| compound | symmetry | case | functional | remark | result |
|---|---|---|---|---|---|
| triclinic Li₂CdFeF₆ | P1 | - | r²SCAN+U shifted to the HSE06 gap | - | long-wavelength refractive index 1.51; high-frequency dielectric constant 2.30; index of refraction n for 589 nm light 1.53; Δn (long-wavelength limit) 0.009; birefringence at a wavelength of 589 nm 0.010; Abbe's number 61 |
| trigonal BiRh₂Te₃ | P3̄m1 | - | r²SCAN+rVV10 | - | absorptive part of the interband relative permittivity at 0.5 eV 169; absorptive part of the interband relative permittivity at 0.75 eV 103; absorptive part of the interband relative permittivity at 1 eV 49; absorptive part of the interband relative permittivity at 1.25 eV 31; absorptive part of the interband relative permittivity at 1.5 eV 21; absorptive part of the interband relative permittivity at 2 eV 20 |
| monoclinic Hf₃CS₃ | P2₁/m | - | r2SCAN | - | g(E_F) 0.19 per eV per atom |
| Nb3V3O8 | P2/m | (100) surface | r²SCAN+U | - | E_surf 1.66 J/m² |
| monoclinic BaSrSc₂S₆ | Cm | - | PBEsol | - | enthalpy of formation -1.81 eV/atom |
| LaH₂(111) [Fm3̄m]/CuAlO₂(011̄2) [R3̄m] | - | - | r²SCAN+rVV10 with HSE06 band edges | this method failed a lab check: a barrier's change between two metals on one substrate | n-type Schottky barrier 0.574 eV; p-type Schottky barrier 2.92 eV |
| tetragonal Ba₃HfO₅ | I4/mcm | - | an estimate of Ce³⁺'s light (r²SCAN+U ΔSCF and a learned potential's force constants, scaled to measurement) | in a strongly distorted host | estimated E_em (Ce³⁺, 5d→4f) 2.14 eV |
| cubic Ba₂Rh | Fm3̄m | same cell size and shape as Sr₂Rh | r²SCAN+SOC | - | electronic DOS in a window of about ±0.2 eV centered on the Fermi energy 0.676 states/eV per atom |
| Ca2NiCoSi4O12 | C2 | - | r²SCAN+U | - | C46 0.7 GPa |
| monoclinic silver carbonate | - | electrons as charge carriers | HSE06+SOC | - | thermoelectric power at 900 K and a carrier density of 1e+18 cm⁻³ -615 μV K⁻¹; thermoelectric power at 900 K and a carrier density of 1e+19 cm⁻³ -418 μV K⁻¹; thermoelectric power at 900 K and a carrier density of 1e+20 cm⁻³ -226 μV K⁻¹; thermoelectric power at 900 K and a carrier density of 1e+21 cm⁻³ -74 μV K⁻¹ |
| monoclinic SrMgB₂O₅ | P2₁/c | Sr vacancy (V_Sr) | r²SCAN with HSE06 band edges | further charges may be stable | emission bandwidth at 300 K for electron capture by a center of charge -1 0.85 eV |
| AgAuPbO2 | C2/c | - | PBEsol | doubtful | mean clamped-ion dielectric constant 9.027; n_avg (long-wavelength limit, mean over directions) 3.005 |